crystal  space group  case  expt.  functional  remark  result
spinel MnIn<sub>2</sub>O<sub>4</sub>  -  -  -  r2SCAN+U  -  Pugh ratio (K/G) 2.71; longitudinal elastic wave velocity (v<sub>l</sub>) 5.97 km s⁻¹; transverse speed of sound 2.97 km s⁻¹; average elastic wave velocity v<sub>m</sub> 3.33 km s⁻¹; Debye temperature 420 K; amorphous limit of the lattice thermal conductivity 1.2 W/m-K
BiGeTe<sub>3</sub>  P-31m, trigonal  -  -  r2SCAN+rVV10  -  average electron effective mass 0.20 m_e
strontium zirconium oxide Sr<sub>6</sub>ZrO<sub>8</sub>  Fm-3m, cubic  -  -  r²SCAN  -  average Bader volume of Sr 17.5 Å^3; average Bader volume of Zr 10.3 Å^3; average Bader volume of O 17.8 Å^3
V<sub>4</sub>SiC<sub>3</sub>  P6<sub>3</sub>/mmc, hexagonal  -  -  r²SCAN  -  ω<sub>p</sub> 3.71 eV; rms band velocity at the Fermi level 2.71 ×10⁵ m/s; resistivity–mean free path product (ρλ) 10.5 ×10⁻¹⁶ Ω m²; smallest intraband plasma frequency 3.41 eV; largest principal plasma frequency 3.85 eV; ρ<sub>0λ</sub> along the best axis 9.53 ×10⁻¹⁶ Ω m²
Ba-Pt-Cu compound BaPt<sub>2</sub>Cu  R-3m, rhombohedral  -  -  r²SCAN  -  Ba 5d PDOS at E<sub>F</sub> (states/eV/Ba atom) 0.22; Pt 5d PDOS at E<sub>F</sub> (states/eV/Pt atom) 0.60; Cu 3d PDOS at E<sub>F</sub> (states/eV/Cu atom) 0.23
Mg-Zn-Al compound MgZn<sub>2</sub>Al  Cmcm, orthorhombic  -  -  r²SCAN  -  volume-normalized absorption cross section of a small nanosphere in water (400–700 nm) 5.7 μm²/μm³; volume-normalized absorption cross section of a small nanosphere in water (700–1350 nm) 2.5 μm²/μm³
3R-molybdenum diselenide  R3m, rhombohedral  under uniaxial strain of +0.75% in the [11-20] direction  unstrained MoSe2 (P63/mmc): smallest direct gap 1.54 eV (spectroscopic ellipsometry)  MGGAC  -  calculated minimum direct band gap 1.492 eV
Fe-Co-Pd compound FeCo<sub>3</sub>Pd  P-1, triclinic  under uniaxial strain of +0.5% in the [010] direction  -  PBEsol  -  maximum distance from Fe to its first-shell neighbors 2.670 Å; average strain perpendicular to the loading direction -0.163 %
Ba-Au-Al compound BaAu<sub>2</sub>Al<sub>3</sub>  Cmcm, orthorhombic  -  -  r²SCAN  -  volume-normalized absorption cross section of a small nanosphere in water (400–700 nm) 13 μm²/μm³; volume-normalized absorption cross section of a small nanosphere in water (700–1350 nm) 3.5 μm²/μm³
yttrium scandium tantalum oxide YScTa<sub>2</sub>O<sub>8</sub>  C2, monoclinic  substitutional S impurity at the O site (SO) (site 4 of 4), site fraction 1/16  -  mBJ  -  calculated widest gap in the density of states around E<sub>F</sub> 4.064 eV; calculated HOMO-LUMO gap 4.064 eV
amorphous Sn63Ga27Zn10 oxide  -  -  -  r2SCAN+rVV10  a learned potential made the glass; this method failed its lab check; its conductivities tend to be low  Allen–Feldman (AF) thermal conductivity at room temperature 0.813 W/m-K; thermal diffusivity D at room temperature 0.324 mm²/s
Rb<sub>2</sub>TeCl<sub>6</sub> (rubidium hexachlorotellurate)  I4/m, tetragonal  -  -  PBEsol  -  c<sub>44</sub> 3.37 GPa; ω<sub>max</sub>(Γ) of the simulation cell 282.7 cm⁻¹; polycrystalline Poisson's ratio ν (Hill average) 0.327; polycrystalline longitudinal sound velocity 2.251 km s⁻¹; transverse wave speed c<sub>T</sub> in a polycrystalline solid 1.142 km s⁻¹; Debye temperature Θ<sub>D</sub> from the average sound velocity 122.9 K